tetragonal CeMgP2Pd5 (P4/mmm); DFT (r2SCAN); ε1 at 633 nm -9.8; imaginary permittivity ε″ at 633 nm 23
Be2SnPbAs4 (I-4); DFT (r2SCAN); theoretical minimum vertical band gap 0.447 eV
orthorhombic barium tritelluride (BaTe3) (Pmm2); r2SCAN+rVV10; reflectivity at 450 nm 28 %; reflectivity at 550 nm 23 %; reflectivity at 633 nm 29 %; reflectivity at 650 nm 32 %
orthorhombic In4PtRhSr2 (Amm2); DFT (r2SCAN); Fermi-level density of states g(EF) in the presence of SOC 0.42 per eV per atom
FrK2PtO2 (Pnnm); DFT (r2SCAN); mean Bader basin volume V_Bader of Fr 40.4 Å³; mean Bader basin volume V_Bader of K 20.4 Å³; mean Bader basin volume V_Bader of Pt 34.0 Å³; mean Bader basin volume V_Bader of O 17.6 Å³
orthorhombic Ag2CrF5 (Immm); r2SCAN+U and HSE06; highest polar longitudinal optical phonon frequency 624 cm-1
Cs2Li2GeO4 (P-1); hybrid DFT (HSE06); theoretical bandgap 5.32 eV
NaScSeS (R3m); r2SCAN shifted to the HSE06 gap; ordinary-ray index of refraction at a wavelength of 589 nm 2.66; refractive index at 589 nm for light polarized along c 2.39
ScCuGa2 (Pnma); DFT (r2SCAN); E_f -0.51 eV atom⁻¹
tetragonal MgNiPd6 (P4/mmm); r2SCAN+SOC; μ₀M_spin 0.22 T
monoclinic F4MgMn (P21/c); hybrid DFT (HSE06); electronic contribution to the dielectric constant 2.10; refractive index (RI) 1.45; birefringence Δn 0.024; normal-incidence reflectance below the band gap 0.034; electronic part of the polarisability (αel) 4.61 Å³ per formula unit [lab value: F4MgMn (phase not stated): refractive index = 1.452 (at 589 nm, greatest principal value)]
triclinic HfO6Ti2 (P1), V_O^0 (site 3 of 6), periodic cell with 36 atoms; r2SCAN+rVV10; total magnetization of the cell 2 μ_B; largest single-site spin moment (m_max) 0.488 μ_B
trigonal Hf3Se4Te2 (P3m1), V_Se^0 (site 3 of 4), 36-atom cell, μi = μi(pure element); r2SCAN+D3(BJ); formation energy E_f 4.51 eV
Hf3Mn2Ga6 (Pmmn), (001) surface, ending in Ga over Ga and 4 Mn; DFT (r2SCAN); work function φ 4.47 eV
HfNi2Si2 (I4/mmm); DFT (r2SCAN); plasma frequency along the a axis 4.8 eV; plasma energy along the c axis 6.7 eV
monoclinic Cu3O16P4Pb3 (C2/c); DFT (r2SCAN); convex hull distance ΔE_hull 0.0 meV per atom; crystal binding energy relative to isolated atoms 4.92 eV atom⁻¹; density 5.62 g/cm3; formation energy with SOC -1.834 eV atom⁻¹
CaCu5-type SrCu5 (P6/mmm); DFT (r2SCAN); Im ε_inter at ħω = 0.5 eV 75; Im ε_inter at ħω = 0.75 eV 34; Im ε_inter at ħω = 1 eV 25; Im ε_inter at ħω = 1.25 eV 20; Im ε_inter at ħω = 1.5 eV 13; Im ε_inter at ħω = 2 eV 9.8
orthorhombic CsLiTe3U (Cmcm); r2SCAN+rVV10; μ0M 0.11 T
hexagonal Bi2O19Ta6 (P63/mcm); DFT (r2SCAN) (remark: has imaginary modes; without LO-TO splitting); highest optical phonon frequency at Γ 920 cm-1
orthorhombic chromium germanium telluride (CrGeTe3) (Cmc21); r2SCAN+rVV10; net magnetic moment μ 0.00 μB per atom [lab value: CrGeTe3 (R-3): net moment = 0.6 μB/atom (roughly, at 2 K, by SQUID magnetometry, on a single crystal)]
Y3Au3Sb4 (I-43d), Au vacancy, in the growth that favours it most; r2SCAN with HSE06 band edges; midgap formation energy 0.62 eV
tetragonal Ca4SSb2 (I4/mmm), 121Sb Mössbauer spectrum; r2SCAN+rVV10; Sb isomer shift δ (vs. InSb) 1.42 mm/s; Sb Mössbauer quadrupole coupling constant e²qQ 5.08 mm/s; principal EFG component Vzz at the Sb site -11.6 ×10²¹ V/m²; ηQ(Sb) 0.00
tetragonal PtSiTa4 (P4/mcc); DFT (r2SCAN); Im ε_inter at ħω = 0.5 eV 74; Im ε_inter at ħω = 0.75 eV 42; Im ε_inter at ħω = 1 eV 35; Im ε_inter at ħω = 1.25 eV 30; Im ε_inter at ħω = 1.5 eV 24; Im ε_inter at ħω = 2 eV 27
Heusler Pd2ScSn (Fm-3m); DFT (r2SCAN); ε1 at 633 nm -5.5; imaginary permittivity ε″ at 633 nm 12